DFT results

Crystal, Symmetry, Theory, Volume per atom [Å³/atom], lab value
gamma-MnS, P63mc, r2SCAN meta-GGA, 21.4, MnS (F-43m): volume = 21.95 Å³/atom (diffraction)